{"compound": "Cs2HoTmO4", "space_group": "P-3m1", "method": "r2SCAN meta-GGA", "electron density of states mass [m_e]": 1.2, "effective density of conduction states at 300 K [per cm³]": 3.2e+19, "distance to the next conduction band [eV]": 0.31}
{"compound": "CsFePdF6", "space_group": "P312", "method": "r²SCAN+U", "electron density of states mass [m_e]": 15, "effective density of conduction states at 300 K [per cm³]": 1.5e+21, "distance to the next conduction band of its spin [eV]": 0.04, "distance to the conduction bottom of the other spin [eV]": 0.31, "hole mass [m_e]": 14, "hole density of states mass [m_e]": 10}
{"compound": "K2Be2Si6O15", "space_group": "Cmc21", "method": "r2SCAN meta-GGA", "electron density of states mass [m_e]": 0.54, "effective density of conduction states at 300 K [per cm³]": 1e+19, "distance to the next conduction band [eV]": 0.98, "hole mass [m_e]": 4.6, "hole density of states mass [m_e]": 4.3, "effective density of valence states at 300 K [per cm³]": 2.3e+20}
{"compound": "K4CePu3O12", "space_group": "P-1", "method": "r2SCAN meta-GGA", "electron density of states mass [m_e]": 11, "effective density of conduction states at 300 K [per cm³]": 9.3e+20, "distance to the next conduction band of its spin [eV]": 0.04, "distance to the conduction bottom of the other spin [eV]": 0.33, "hole mass [m_e]": 4.7, "hole density of states mass [m_e]": 2.7}
{"compound": "CdUO2(TeO3)2", "space_group": "C2/m", "method": "r²SCAN+rVV10", "electron density of states mass [m_e]": 35, "effective density of conduction states at 300 K [per cm³]": 5.2e+21, "distance to the next conduction band [eV]": 0.16, "hole mass [m_e]": 1.7, "hole mass within layers [m_e]": 2.7, "hole density of states mass [m_e]": 1.8}
{"compound": "CuFe2(PO4)3", "space_group": "R-3c", "method": "r²SCAN+U", "electron density of states mass [m_e]": 11, "effective density of conduction states at 300 K [per cm³]": 9e+20, "distance to the next conduction band of its spin [eV]": 0.00, "hole mass [m_e]": 3.0, "hole density of states mass [m_e]": 5.4, "effective density of valence states at 300 K [per cm³]": 3.1e+20}
{"compound": "RbTl2Np3O12", "space_group": "R-3m", "method": "r2SCAN meta-GGA", "electron density of states mass [m_e]": 24, "effective density of conduction states at 300 K [per cm³]": 3e+21, "distance to the next conduction band [eV]": 0.01, "hole mass [m_e]": 1.7, "hole density of states mass [m_e]": 1.7, "effective density of valence states at 300 K [per cm³]": 5.4e+19}
{"compound": "Ca2NpF8", "space_group": "I4/mmm", "method": "r2SCAN meta-GGA", "electron density of states mass [m_e]": 16, "effective density of conduction states at 300 K [per cm³]": 1.7e+21, "distance to the next conduction band of its spin [eV]": 0.04, "distance to the conduction bottom of the other spin [eV]": 1.03, "hole density of states mass [m_e]": 33, "effective density of valence states at 300 K [per cm³]": 4.7e+21}
{"compound": "K2NaZn2H5C4O14", "space_group": "P21/c", "method": "r²SCAN+rVV10", "electron density of states mass [m_e]": 0.68, "effective density of conduction states at 300 K [per cm³]": 1.4e+19, "distance to the next conduction band [eV]": 0.56, "hole mass [m_e]": 10, "hole density of states mass [m_e]": 8.0, "effective density of valence states at 300 K [per cm³]": 5.7e+20}
{"compound": "CsCuH2", "space_group": "R-3m", "method": "r2SCAN meta-GGA", "electron density of states mass [m_e]": 0.91, "effective density of conduction states at 300 K [per cm³]": 2.2e+19, "distance to the next conduction band [eV]": 0.66, "hole mass [m_e]": 5.1, "hole density of states mass [m_e]": 8.6, "effective density of valence states at 300 K [per cm³]": 6.4e+20}
{"compound": "NaCd2AlF8", "space_group": "Cmmm", "method": "r2SCAN meta-GGA", "electron density of states mass [m_e]": 0.55, "effective density of conduction states at 300 K [per cm³]": 1e+19, "distance to the next conduction band [eV]": 3.16, "hole mass [m_e]": 5.2, "hole density of states mass [m_e]": 13, "effective density of valence states at 300 K [per cm³]": 1.2e+21}
{"compound": "MgV2Ir3Sb3", "space_group": "Cc", "method": "r2SCAN meta-GGA", "electron density of states mass [m_e]": 1.0, "effective density of conduction states at 300 K [per cm³]": 2.5e+19, "distance to the next conduction band [eV]": 0.37, "hole mass [m_e]": 2.1, "hole density of states mass [m_e]": 5.0, "effective density of valence states at 300 K [per cm³]": 2.8e+20}
{"compound": "C4H12ClP", "space_group": "P63mc", "method": "r²SCAN+rVV10", "electron density of states mass [m_e]": 0.60, "effective density of conduction states at 300 K [per cm³]": 1.2e+19, "distance to the next conduction band [eV]": 0.48, "hole mass [m_e]": 18, "hole density of states mass [m_e]": 25, "effective density of valence states at 300 K [per cm³]": 3e+21}
{"compound": "AgSbSiO5", "space_group": "Pnna", "method": "r2SCAN meta-GGA", "electron density of states mass [m_e]": 0.39, "effective density of conduction states at 300 K [per cm³]": 6.1e+18, "distance to the next conduction band [eV]": 1.08, "hole mass [m_e]": 15, "hole density of states mass [m_e]": 19, "effective density of valence states at 300 K [per cm³]": 2.1e+21}
{"compound": "RbNdIn2I6", "space_group": "R3", "method": "r²SCAN+rVV10", "electron density of states mass [m_e]": 4.9, "effective density of conduction states at 300 K [per cm³]": 2.7e+20, "distance to the next conduction band [eV]": 0.00, "hole mass [m_e]": 0.84, "hole density of states mass [m_e]": 0.80, "effective density of valence states at 300 K [per cm³]": 1.8e+19}
{"compound": "orthorhombic CsPbBr3", "method": "r²SCAN+rVV10", "electron density of states mass [m_e]": 0.47, "effective density of conduction states at 300 K [per cm³]": 8.1e+18, "distance to the next conduction band [eV]": 0.00, "hole mass [m_e]": 0.29, "hole density of states mass [m_e]": 0.28, "effective density of valence states at 300 K [per cm³]": 3.6e+18, "expt.": "hole mass = 0.26 m_e (angle-resolved photoelectron spectroscopy)"}